First-principles data

Formula & Symmetry & Case & measured & Method & κL in the highest-conductivity direction (BTE, PBEsol, 300 K) [W m⁻¹ K⁻¹] & Average lattice thermal conductivity of the isotopically pure crystal at room temperature (BTE, PBEsol) [W m⁻¹ K⁻¹] & Four-phonon scattering fraction for heat-carrying phonons at room temperature (BTE, PBEsol) [%] & Λ50 (PBEsol phonon BTE, 300 K) [nm] & a-axis lattice thermal conductivity at room temperature (BTE, PBEsol) [W m⁻¹ K⁻¹] & BTE-calculated LTC parallel to the b axis at room temperature using the PBEsol functional [W m⁻¹ K⁻¹] \\
\hline
ceria (CeO2) & Fm-3m & temperature: 300 & thermal conductivity 11.5 W/(m K) (ceramic, 311 K, not fully dense, bulk density 6.20 g/cm3, high vacuum apparatus) & PBEsol & 15.24 & 15.28 & 4.0 & 12.8 & 15.24 & 15.24 \\
chalcopyrite zinc germanium phosphide & - & temperature: 300 & thermal conductivity 35 W/(m K) (in the basal plane, 300 K) & PBEsol & 40.59 & 44.81 & 12.3 & 441.6 & 40.57 & 40.57 \\
Ta7O16(BO3) & Pm & temperature: 300 & - & PBEsol & 5.68 & 2.97 & 17.4 & 6.6 & 1.85 & 5.68 \\